Measured properties

By experiment, one obtains for LaFe2Si2 (I4/mmm, Z = 2, powder X-ray diffraction) a unit cell volume of 167.4 Å³.
By experiment, one obtains for Cs2ZrCl6 (K2PtCl6 type (J1_1), Fm-3m, Z = 4) a unit cell volume of 1135 Å³.
By experiment, one obtains for CrN (fcc, Fm-3m, 8 atoms per cell) a unit cell volume of 71.47 Å³.
By experiment, one obtains for Al2O3 (corundum, R-3c, 30 atoms per cell, hexagonal axes) a unit cell volume of 253.4 Å³.